Computed values

According to r2SCAN, SrZn3 in Cmcm has a reflectivity for light of wavelength 450 nm of 55 %, a reflectivity for light of wavelength 550 nm of 53 %, a reflectivity for light of wavelength 633 nm of 56 % and a reflectivity for light of wavelength 650 nm of 58 %.

According to HSE06+D3, a sheet of Ca₂SCl₂ in R3̄m (2 layers thick) has an energy of cleavage of 0.15 J m⁻².

According to r2SCAN, the ε-Fe₅Al₈ (211) surface (FeAl-terminated, with 2 Al beneath) has a work function of 4.39 eV.

According to HSE06, Rb₂SnCl₄ in C2/m (remark: doubtful: it relaxed to a cell whose proportions differ from the given one's by over 8%) has a calculated min. direct gap of 3.771 eV.

According to r2SCAN+rVV10, IrBrF₂ in C2/m has an E_exfol of 14.7 meV/Å², a layer exfoliation energy (ΔE_exf) of 52 meV/atom and a monolayer IP of 6.24 eV.

According to r2SCAN, Li₂PuAsN in I4/mcm has a m_e* (∥ ab) of 0.29 m_0 and an electron effective mass m_e* along the c direction of 12 m_0.

According to a dielectric-dependent hybrid + SOC, LaScO3/LaLu0.75Y0.25O3 on Ba0.5Pb0.5HfO3(001) has a calculated band gap of LaScO₃ of 6.013 eV and a calculated band gap of LaLu₀.₇₅Y₀.₂₅O₃ of 6.630 eV.

At the r2SCAN+rVV10 level, Ba₃InS₄Cl in I4/mcm shows a crystal cohesive energy of 4.69 eV per atom.

According to HSE06, the (10-11) surface of Nb6Ni7 in R-3m (4.1 Å film) has a calculated energy gap of 0.00 eV.

According to PBEsol, TaCuGa₂ in P4/mmm (remark: without LO-TO splitting) has a highest-frequency Γ mode without LO–TO splitting of 243 cm^-1.

At the PBEsol+DMFT level, NiAu6Al in P4/mmm shows a long-time d-shell moment in the paramagnet (maximum over sites) of 0.406 μ_B, a maximum short-time (τ = 0) d-shell moment of 0.993 μ_B and an effective mass enhancement of 1.684.

At the r2SCAN+U level, Mn₂Cr₃O₁₂ in P2₁/c shows an E_above_hull of 35 meV/atom and a D_calc of 3.22 g/cm³.

At the r2SCAN level, Ti₂CuPd₅ in I4/mmm ((001) biaxial strain, ε = -2.4%) (remark: doubtful: two programs disagree under PBEsol) shows a net spin moment of 0.15 μB per atom.

According to r2SCAN, RhPS in Pca21 has an elastic tensor component C44 of 90.6 GPa, an elastic tensor component C55 of 91.1 GPa and an elastic tensor component C66 of 92.2 GPa.

At the r2SCAN level, PbZnSSe in P3m1 shows a lowest zone-center optical phonon frequency (negative if imaginary) of 45.30 cm^-1, an average lattice thermal conductivity at 300 K of 3.481 W/mK, a κ_L perpendicular to c at 300 K of 3.956 W/mK, a lattice contribution to the c-axis thermal conductivity at 300 K of 2.531 W/mK and a Tr(κ_L)/3 at 300 K with zero isotopic mass variance of 3.525 W/mK.

At the r2SCAN level, pyrochlore Tl₂Ge₂O₇ shows an average volume per atom of 11.1 A^3/atom.

At the r2SCAN level, Mn₅Pt₆Al in Cmmm shows a mean Bader basin volume V_Bader of Mn of 10.2 Å3, a mean Bader basin volume V_Bader of Pt of 20.1 Å3 and a mean Bader basin volume V_Bader of Al of 5.4 Å3.

According to PBEsol, Cd substituting for Mo (4-fold site) in beta′-MoO3 in P21/c (1 in 8) (remark: doubtful: the moment doesn't fit the electron count, so bands are partly filled on this k-mesh) has a calculated largest energy gap near the Fermi level of 0.792 eV and a calculated energy gap between occupied and unoccupied states of 0.000 eV. When undoped MoO3 (orthorhombic alpha-MoO3, Pnma) is measured, the band gap is 3.2 eV.

According to r2SCAN, HgSb₂S₂Cl₂ in C2/m has an average volume per atom of 28.4 A^3/atom.

According to r2SCAN+U and HSE06, CoIn2GeO6 in R3 (remark: signs depend on the cell's orientation) has a piezo coefficient d11 of -1.0 pC/N, a piezo coefficient d14 of 2.4 pC/N, a piezo coefficient d15 of -3.7 pC/N, a piezo coefficient d22 of 0.0 pC/N, a piezo coefficient d31 of 0.0 pC/N and a piezo coefficient d33 of -8.6 pC/N.

According to MACE-MPA-0 (machine-learned potential), MgOsO₄ in Pnc2 has a lowest zone-center optical phonon frequency (negative if imaginary) of 117.7 cm^-1.

According to r2SCAN, the Ca₂RhPtZn (110) surface in Imm2 (Zn-terminated, with Ca beneath) has a work function of 3.44 eV.

At the r2SCAN level, Ba₂Zn₃AlGe₄ in P4̄m2 shows a perceptual lightness L* of 76, a colour parameter a* of 1, a b* coordinate in CIELAB colour space of -4 and a chroma C* of 4.

According to r2SCAN, Pd₅Pt₂Zn₄ in C2/m has a ρλ along the worst axis of 20.0 ×10⁻¹⁶ Ω m².

According to PET-MAD-S 1.6 (machine-learned potential), Li₂YBiTe₄ in P2/m has an average volume per atom of 29.3 A^3/atom.

At the r2SCAN level, BaFe₂OS₂ in Pmmn (evaluated at temperature T = 300 K) shows a grain-interior phonon thermal conductivity parallel to a at 100 nm grain size of 3.7 W/mK, a lattice thermal conductivity κ_L of an individual 100 nm crystallite along the b axis of 2.4 W/mK and a c-axis lattice thermal conductivity of a single 100 nm grain of 2.1 W/mK.

At the r2SCAN level, Cr₂TiTe₄ in Cm shows an ω_p of 1.04 eV, a v_F,rms of 1.94 ×10⁵ m/s, an interconnect figure of merit ρλ of 106 ×10⁻¹⁶ Ω m², a minimum plasma energy ħω_p of 0.91 eV, a maximum plasma energy ħω_p of 1.19 eV and a figure of merit ρλ along the optimal transport axis of 103 ×10⁻¹⁶ Ω m².

According to r2SCAN, CsSnF3 in Pnma has a V_zz(Cs) of -4.91 ×10²¹ V/m², an asymmetry parameter η of the Cs EFG tensor of 0.42, a modulus of the cesium nuclear quadrupole coupling e²Qq/h of 0.407 MHz, a max. NQR freq. (Cs) of 0.086 MHz, a V_zz(Sn) of -27.3 ×10²¹ V/m² and an asymmetry parameter η of the Sn EFG tensor of 0.20.

At the r2SCAN+rVV10 with HSE06 band edges level, the CrSBr(001) [Pmmn]/MnF₂(100) [P4₂/mnm] interface shows a VBO (CrSBr − MnF₂) of 0.537 eV and a CBO (CrSBr − MnF₂) of -2.55 eV.

At the r2SCAN level, Ga₇P₃As₂Sb₂ in R3m shows an average volume per atom of 23.3 A^3/atom.

According to r2SCAN, Hf₂NbFe₅B₂ in P4/mbm has a site-resolved magnetic moment (Hf) of -0.05 μ_B and a site-resolved magnetic moment (Nb) of -0.04 μ_B.

At the r2SCAN level, SrFe4Si6 in I-42m shows a V_zz(Sr) of 7.61 ×10²¹ V/m², an asymmetry parameter η of the Sr EFG tensor of 0.12, a modulus of the strontium nuclear quadrupole coupling e²Qq/h of 56.1 MHz, a max. NQR freq. (Sr) of 9.34 MHz, a V_zz(Fe) of -5.60 ×10²¹ V/m² and an asymmetry parameter η of the Fe EFG tensor of 0.47.